Calculated properties

r2SCAN gives intermetallic Ba3PdCu (P2_1/m) a perceptual lightness L* of 75, a CIE 1976 a* coordinate of 0.00, a CIELAB yellow-blue coordinate b* of 9 and a chroma (C*_ab) of 9.
r²SCAN+rVV10 with HSE06 band edges predicts that orthorhombic SnS(100) deposited on cubic Ca3BiN(110) has a valence-band offset (SnS minus Ca3BiN) of -0.99 eV.
HSE06 gives La2YSb2 (P4/mbm) a D(E) averaged from about 0.4 eV below to about 0.4 eV above E_F of 0.694 states/eV per atom.
r²SCAN+rVV10 predicts that the orthorhombic perovskite-structured LaInO3(100)–Ir(111) interface (remark: this method failed a lab check: a work of adhesion's change between two substrates) has a work of separation W_sep of 1.75 J m⁻², an interfacial work of adhesion (bounded above by 2γ of the metal) of 1.75 J m⁻² and a contact angle (CA) of 113 °.
r2SCAN predicts that W3NiB3 (tungsten nickel boride) (Cmcm) has an interband contribution to ε_2 at 3 eV of 16 and an interband contribution to ε_2 at 5 eV of 13.
r²SCAN+rVV10 predicts that NaReCl6 (sodium rhenium chloride) (C2/m) has a magnetization M of 0.00 μ_B/atom.
PBEsol predicts that MgIrZn (Imma) has a ΔE_f of -0.31 eV per atom.
r2SCAN gives MgP4O11 (Cmce) a mean net atomic charge of Mg from Bader analysis of 1.81 e, a mean net atomic charge of P from Bader analysis of 3.88 e and a mean net atomic charge of O from Bader analysis of -1.58 e.
r2SCAN predicts that V6CN3 (R3) has a Drude plasma frequency of 3.07 eV, a v_F,rms of 2.91 ×10⁵ m/s, a λ × ρ_0 of 15.6 ×10⁻¹⁶ Ω m², a smallest intraband plasma frequency of 2.98 eV, a max. plasma freq. of 3.23 eV and a resistivity–mean free path product along the best axis of 14.2 ×10⁻¹⁶ Ω m².
r²SCAN+U and HSE06 gives MgFeCrO4 (magnesium iron chromium oxide) (P4_122) a static dielectric constant κ of 11.2.
r2SCAN gives Y2CuAuGe2 (yttrium copper gold germanide) (P3m1) a solar energy absorption of an opaque layer of 46 %, a T_vis of a 10 nm film of 16 %, a hyperbolic bandwidth of 0.00 eV and a mean imaginary dielectric constant ε₂ due to interband transitions at wavelengths of 800 to 2500 nm of 13.
PET-OMat-S (machine-learned potential) predicts that intermetallic TaCr2Mn (F-43m) has a lowest zone-center optical phonon frequency (negative if imaginary) of 221.2 1/cm.
HSE06 predicts that Al on Ge's site in LaGeBO5 (P31) (remark: further charges may be stable) has an E(+1/0) - E_VBM of 0.56 eV, a donor ionization energy (+1/0) of 5.53 eV, an acceptor ionization energy (0/-1) of 0.75 eV and an E_CBM - E(0/-1) of 5.35 eV.
r2SCAN predicts that intermetallic ZrCo2Ga5 (I4/mmm) has a magnetization M of 0.10 μ_B/atom.
r2SCAN predicts that intermetallic La2IrZn16 (R3m) has an interband contribution to ε_2 at 3 eV of 12 and an interband contribution to ε_2 at 5 eV of 7.6.
r2SCAN predicts that PdH (Fm-3m) has a mean Bader atomic volume of palladium of 14.2 Å^3 and a mean Bader atomic volume of hydrogen of 3.1 Å^3.
Measurements on unstrained Al4C3 (R-3m) find a band gap of 2.3 eV (single crystal, optical absorption). HSE06 predicts that rhombohedral Al4C3 (R-3m) (+1.5% biaxial strain in the (11-20) plane) has a calculated band gap E_g of 2.03 eV.
r2SCAN predicts that Cu(NO3)2 (Pmn21) has an average electron effective mass of 14.00 m0.
a dielectric-dependent hybrid + SOC gives the Y0.5La0.5ScO3/LaGaO3 interface on a (001) Y0.5La0.5ScO3 substrate (remark: this method failed a lab check: barrier for electrons) a conduction-band offset (LaGaO3 minus Y0.5La0.5ScO3) of -0.847 eV.
HSE06 predicts that intermetallic Pt5Au (P4/mmm) (+1.2% biaxial strain in the (001) plane) has a lowest zone-center optical phonon frequency (negative if imaginary) of 36.71 1/cm.
r2SCAN predicts that Sr2CaGe2 (P4/mbm) has a Sr 4d contribution to N(E_F) in states per eV per Sr atom of 0.53, a Ca 3d contribution to N(E_F) in states per eV per Ca atom of 0.47, a Ge 4s contribution to N(E_F) in states per eV per Ge atom of 0.005 and a Ge 4p contribution to N(E_F) in states per eV per Ge atom of 0.72.
r2SCAN gives intermetallic PrAu2Al2 (P4/nmm) a C11 of 173 GPa, a C12 of 56.6 GPa, a C13 of 88.1 GPa, a C33 of 155 GPa, a C44 of 51.7 GPa and a C66 of 34.6 GPa.
r2SCAN predicts that LuCuZrS4 (lutetium copper zirconium sulfide) (Imma) has a magnitude of the Cu quadrupole coupling constant of 3.98 MHz, a highest-frequency Cu NQR line of 2.27 MHz, a principal EFG component V_zz at the Zr site of -3.22 ×10²¹ V/m², an EFG asymmetry (Zr) of 0.56, a magnitude of the Zr quadrupole coupling constant of 13.7 MHz and a highest-frequency Zr NQR line of 3.90 MHz.
r²SCAN+rVV10 gives Cs2CoTiS4 (cesium cobalt titanium sulfide) (Fddd) a hole effective mass along the a axis of 25 m0 and a m*_h,b of 28 m0.